First-principles data

r2SCAN+U run on 6H hexagonal perovskite MoCr2Ba3O9 finished: volume = 13 Å³ per atom
r2SCAN run on Pd4Cu3 (R-3m) finished: nearest neighbours (Pd–Cu) = 2.48 Å
r2SCAN+rVV10 run on kesterite ZnCu2GeTe4 (remark: without scattering by electrons) finished: lattice thermal conductivity along a at 300 K by the Boltzmann equation in r2SCAN = 10.65 W/(m K), lattice thermal conductivity along b at 300 K by the Boltzmann equation in r2SCAN = 10.65 W/(m K), lattice thermal conductivity along c at 300 K by the Boltzmann equation in r2SCAN = 9.98 W/(m K), mean lattice thermal conductivity with one isotope of each element at 300 K by the Boltzmann equation in r2SCAN = 10.68 W/(m K), lattice thermal conductivity in its best direction at 300 K by the Boltzmann equation in r2SCAN = 10.65 W/(m K); vs expt.: thermal conductivity 3.8 W/(m K) (295 K, less the electrons' part, lattice part)
GAM run on Ag3Zr2 (I4/mmm) finished: lowest optical phonon at the zone centre (negative if imaginary) = 97.51 cm⁻¹